First-principles data

hexagonal ordered V2In0.5Al0.5N (space group P-6m2, hexagonal) was studied in r²SCAN, where its EFG Vzz (In) equals -19.4 ×10²¹ V/m², its ηQ(In) equals 0.12, its In quadrupolar coupling constant CQ (absolute value) equals 361 MHz, its highest-frequency In NQR line equals 60.1 MHz, its EFG Vzz (Al) equals -3.89 ×10²¹ V/m² and its ηQ(Al) equals 0.10.
Within r²SCAN, orthorhombic Au2BiPb (space group Amm2, orthorhombic) is found to have an EFG Vzz (Pb) of 3.20 ×10²¹ V/m², a ηQ(Pb) of 0.61, an EFG Vzz (Bi) of -12.4 ×10²¹ V/m², a ηQ(Bi) of 0.12, a Bi quadrupolar coupling constant CQ (absolute value) of 126 MHz and a highest-frequency Bi NQR line of 21.0 MHz.
trigonal Al2Pd2ScZn (space group P-3m1, trigonal) was studied in r²SCAN, where its EFG Vzz (Al) equals 2.52 ×10²¹ V/m², its ηQ(Al) equals 0.00, its Al quadrupolar coupling constant CQ (absolute value) equals 8.94 MHz and its highest-frequency Al NQR line equals 2.68 MHz.
monoclinic calcium dihydroxide (space group C2/c, monoclinic) was studied in r²SCAN, where its EFG Vzz (Ca) equals 1.49 ×10²¹ V/m², its ηQ(Ca) equals 0.08, its Ca quadrupolar coupling constant CQ (absolute value) equals 1.47 MHz and its highest-frequency Ca NQR line equals 0.316 MHz. In the lab, Ca(OH)2 (P-3m1) shows a quadrupole coupling of 2.56 MHz (for Ca, for ⁴³Ca, by solid-state nuclear magnetic resonance, on a powder).
Within r2SCAN+rVV10, C10H8Br2N2Pb (space group C2/c) is found to have an EFG Vzz (N) of -7.17 ×10²¹ V/m², a ηQ(N) of 0.11, a N quadrupolar coupling constant CQ (absolute value) of 3.54 MHz, a highest-frequency N NQR line of 2.75 MHz, an EFG Vzz (Pb) of -14.0 ×10²¹ V/m² and a ηQ(Pb) of 0.36.
triclinic C10H13NO2S (space group P-1, triclinic) was studied in r2SCAN+rVV10, where its EFG Vzz (N) equals -9.85 ×10²¹ V/m², its ηQ(N) equals 0.35, its N quadrupolar coupling constant CQ (absolute value) equals 4.87 MHz, its highest-frequency N NQR line equals 4.08 MHz, its EFG Vzz (S) equals 3.11 ×10²¹ V/m² and its ηQ(S) equals 0.36.
orthorhombic In2PdSr3 (space group Pnma, orthorhombic) was studied in r²SCAN, where its EFG Vzz (Pd) equals 7.86 ×10²¹ V/m², its ηQ(Pd) equals 0.37, its Pd quadrupolar coupling constant CQ (absolute value) equals 125 MHz and its highest-frequency Pd NQR line equals 36.6 MHz.
Within r²SCAN, La6RhIr2N (space group R3) is found to have an EFG Vzz (Rh) of -3.81 ×10²¹ V/m², a ηQ(Rh) of 0.00, an EFG Vzz (N) of -0.08 ×10²¹ V/m², a ηQ(N) of 0.00, a N quadrupolar coupling constant CQ (absolute value) of 0.039 MHz and a highest-frequency N NQR line of 0.029 MHz.
Within r²SCAN, orthorhombic MnS4SnZn (space group Imma, orthorhombic) is found to have an EFG Vzz (Zn) of -3.01 ×10²¹ V/m², a ηQ(Zn) of 0.62, a Zn quadrupolar coupling constant CQ (absolute value) of 8.89 MHz, a highest-frequency Zn NQR line of 2.50 MHz, an EFG Vzz (Mn) of 1.26 ×10²¹ V/m² and a ηQ(Mn) of 0.62.
Within r2SCAN+rVV10, monoclinic AuCsPS2Se (space group C2/m, monoclinic) is found to have an EFG Vzz (Cs) of 4.42 ×10²¹ V/m², a ηQ(Cs) of 0.93, a Cs quadrupolar coupling constant CQ (absolute value) of 0.367 MHz, a highest-frequency Cs NQR line of 0.071 MHz, an EFG Vzz (P) of -1.70 ×10²¹ V/m² and a ηQ(P) of 0.44.
monoclinic Fe3Mo6N2Rh (space group P21, monoclinic) was studied in r²SCAN, where its EFG Vzz (Rh) equals -0.78 ×10²¹ V/m² and its ηQ(Rh) equals 0.81.
Within r²SCAN, Sc2NbN3 (space group Pnma) is found to have an EFG Vzz (Nb) of -2.20 ×10²¹ V/m², a ηQ(Nb) of 0.81, a Nb quadrupolar coupling constant CQ (absolute value) of 17.0 MHz and a highest-frequency Nb NQR line of 2.68 MHz.